MgCa$_{5}$SSe$_{5}$ [Cm, #8] by HSE06 hybrid DFT => calculated band gap 3.16 eV
Al$_{3}$RhNb$_{2}$ [P6$_{3}$/mmc, #194] by r2SCAN meta-GGA => ω$_{p}$ 3.24 eV, square root of the mean-square Fermi velocity 3.18 ×10⁵ m/s, figure of merit ρ$_{0λ}$ 16.2 ×10⁻¹⁶ Ω m², ħω_p,min 2.89 eV, max. plasma freq. 3.84 eV, ρ × λ (best axis) 12.1 ×10⁻¹⁶ Ω m²
CaPtSi [P213], Sn substituting for Si, 1 in 16 by vdW-DF-cx (remark: doubtful: it includes the strain energy of another functional's geometry) => ΔE$_{sub}$ 0.83 eV
ZnSc$_{2}$S [Cmcm, #63] by r2SCAN meta-GGA => imaginary part of the interband dielectric function at 0.5 eV 50, imaginary part of the interband dielectric function at 0.75 eV 57, imaginary part of the interband dielectric function at 1 eV 31, imaginary part of the interband dielectric function at 1.25 eV 22, imaginary part of the interband dielectric function at 1.5 eV 16, imaginary part of the interband dielectric function at 2 eV 8.3
RbCO$_{2}$N$_{4}$ [C2/c, #15] by r2SCAN meta-GGA => average partial charge on rubidium by Bader partitioning 0.91 e, average partial charge on carbon by Bader partitioning 1.50 e, average partial charge on oxygen by Bader partitioning -0.58 e, average partial charge on nitrogen by Bader partitioning -0.31 e
Pm-3m ScPt3(100) on R-3c Al2O3(0001), fit 2 by r2SCAN+rVV10 (remark: this method failed a lab check: work of separation) => W$_{sep}$ 2.33 J/m²
SnLa$_{2}$S$_{5}$ [Pbam, #55] by r2SCAN with spin–orbit coupling (remark: The undoped crystal's own electrons and holes change the coefficient by 10 μV/K or more up to 10¹⁸ per cm³ at 300 K, up to 10¹⁹ at 600 K and up to 10²⁰ at 900 K, and the second set's often at heavier doping and lower temperature too. Those values, of which some even have their sign reversed, hang on the gap, and on giving electrons and holes the same relaxation time. r2SCAN usually makes a gap too narrow. HSE06 gives these bands a gap of 0.60 eV) => σ$_{cc}$/τ at zero doping and T = 300 K 0.028 ×10¹⁸ per Ω m s, σ$_{cc}$/τ at zero doping and T = 600 K 0.56 ×10¹⁸ per Ω m s, σ$_{cc}$/τ at zero doping and T = 900 K 2.0 ×10¹⁸ per Ω m s
Ta$_{2}$CrSe$_{6}$ [C2/m, #12] by r2SCAN+rVV10 => single-crystal elastic constant C44 33.1 GPa, single-crystal elastic constant C55 32.3 GPa, single-crystal elastic constant C66 24.4 GPa, single-crystal elastic constant C15 10.8 GPa, single-crystal elastic constant C25 6.6 GPa, single-crystal elastic constant C35 24.5 GPa
SnIn$_{2}$MgN$_{4}$ [Pmn2$_{1}$, #31] by HSE06 hybrid DFT => calculated lowest direct bandgap 1.51 eV
CrWV$_{6}$ [Cmmm, #65] by r2SCAN meta-GGA => density ρ 8.36 g/cm3
GaNiZr [P$\bar{6}$2m, #189] by r2SCAN meta-GGA => density ρ 7.82 g/cm3, formation energy ΔE$_{cp}$ relative to the most competing phases -45 meV/atom, cohesive energy (E$_{coh}$) 5.09 eV/atom, total density of states (TDOS) at E$_{F}$ 0.29 per eV per atom
ZnO [R3m, #160], (10$\bar{1}$0)-plane biaxial strain: -3% by CHGNet 0.3.0 (machine-learned potential) => volume 12.1 Å³ per atom; vs experimental value: unstrained ZnO (P63mc): volume 11.90 Å³/atom (293 K, diffraction)